{"formula": "Mg₂Pb₂Se₃Te", "sg": "P1, no. 1", "xc": "PET-MAD-S 1.6 (machine-learned potential)", "cell volume per atom [Å³ per atom]": 27.0}
{"formula": "Ba₄SnSiS₈", "sg": "Pm, no. 6", "xc": "PBEsol", "cell volume per atom [Å³ per atom]": 27.3}
{"formula": "Pb₂GeF₈", "sg": "C2/m, no. 12", "xc": "r2SCAN", "cell volume per atom [Å³ per atom]": 15.6}
{"formula": "Ba₃Sr₃NbO₈", "sg": "R3̄m, no. 166", "xc": "r2SCAN", "cell volume per atom [Å³ per atom]": 19.1}
{"formula": "LiMgSb", "sg": "P6₃mc, no. 186", "xc": "r2SCAN", "cell volume per atom [Å³ per atom]": 24.4}
{"formula": "Cs₃AlF₆", "sg": "Fm3̄m, no. 225", "xc": "r2SCAN", "cell volume per atom [Å³ per atom]": 19.8, "observed": "volume = 20.26 Å³/atom (diffraction)"}
{"formula": "V2Co3", "sg": "I4/mmm", "case": "at 16 GPa", "xc": "r2SCAN+rVV10", "cell volume per atom [Å³ per atom]": 10.6}
{"formula": "Li₂PdGe", "sg": "F4̄3m, no. 216", "xc": "PBEsol", "cell volume per atom [Å³ per atom]": 13.4}
{"formula": "Nb2Co3Ga", "sg": "P63/mmc", "xc": "r2SCAN", "cell volume per atom [Å³ per atom]": 13.7}
{"formula": "Zr₂Co₅AlB₂", "sg": "P4/mbm, no. 127", "xc": "r2SCAN", "cell volume per atom [Å³ per atom]": 11.5}
{"formula": "LaCu₉Zn₃", "sg": "C2/m, no. 12", "xc": "r2SCAN", "cell volume per atom [Å³ per atom]": 13.9}
{"formula": "CoAuIn₃", "sg": "P3m1, no. 156", "xc": "MS2", "cell volume per atom [Å³ per atom]": 19.1}
{"formula": "Pd5InAl4", "sg": "P4/mmm", "xc": "r2SCAN", "cell volume per atom [Å³ per atom]": 14.9}
{"formula": "Mo₆Fe₃RhN₂", "sg": "P2₁, no. 4", "xc": "r2SCAN", "cell volume per atom [Å³ per atom]": 12.7}
{"formula": "PdPtZn₂", "sg": "P4/mmm, no. 123", "xc": "r2SCAN", "cell volume per atom [Å³ per atom]": 14.0}
{"formula": "SrRuSb₂", "sg": "P4/nmm, no. 129", "xc": "r2SCAN+rVV10", "cell volume per atom [Å³ per atom]": 26.2}
{"formula": "Ra₂N₂H", "sg": "C2/c, no. 15", "xc": "r2SCAN", "cell volume per atom [Å³ per atom]": 22.7}
{"formula": "Cd₃Sn₂Se₂Te₃", "sg": "C2/m, no. 12", "xc": "MACE-MPA-0 (machine-learned potential)", "cell volume per atom [Å³ per atom]": 28.6}
{"formula": "Sr₂IrGa", "sg": "R3m, no. 160", "xc": "GAM", "cell volume per atom [Å³ per atom]": 33.3}
{"formula": "C24H26N4", "sg": "P-1", "xc": "r2SCAN+rVV10", "cell volume per atom [Å³ per atom]": 9.0}
{"formula": "Ti₃MoNi", "sg": "Cmcm, no. 63", "xc": "r2SCAN", "cell volume per atom [Å³ per atom]": 14.9}
{"formula": "KTlIn2I8", "sg": "I-4m2", "xc": "r2SCAN+rVV10", "cell volume per atom [Å³ per atom]": 48.8}
{"formula": "Mg₃SnO", "sg": "Pm3̄m, no. 221", "xc": "r2SCAN0", "cell volume per atom [Å³ per atom]": 16.2}
{"formula": "TaCrNi₁₄", "sg": "P4/mmm, no. 123", "xc": "r2SCAN", "cell volume per atom [Å³ per atom]": 11.0}
{"formula": "CsNa₂Cl₃·2H₂O", "sg": "C2/c, no. 15", "xc": "r2SCAN", "cell volume per atom [Å³ per atom]": 17.4, "observed": "volume = 17.72 Å³/atom (diffraction)"}
{"formula": "geikielite (MgTiO₃)", "sg": "R3̄, no. 148", "xc": "PBEsol+U", "cell volume per atom [Å³ per atom]": 10.4, "observed": "volume = 10.25 Å³/atom (diffraction)"}
{"formula": "C₃₂H₂₆CoF₆N₄O₆", "sg": "P1̄, no. 2", "xc": "r2SCAN+rVV10", "cell volume per atom [Å³ per atom]": 9.6}
{"formula": "Hf₃₆PdSi₁₇C₁₈", "sg": "P6̄m2, no. 187", "case": "no spin", "xc": "r2SCAN", "cell volume per atom [Å³ per atom]": 15.5}
{"formula": "Co₂CuGe₂", "sg": "Pmma, no. 51", "xc": "r2SCAN", "cell volume per atom [Å³ per atom]": 12.6}
{"formula": "Bi6S2Se2Te5", "sg": "C2/m", "xc": "r2SCAN+D3(BJ)", "cell volume per atom [Å³ per atom]": 32.2}
{"formula": "Pd3Zn", "sg": "Pm-3m", "xc": "WC", "cell volume per atom [Å³ per atom]": 14.3}
{"formula": "ZrS2", "sg": "P63mc", "xc": "r2SCAN+D3(BJ)", "cell volume per atom [Å³ per atom]": 23.0}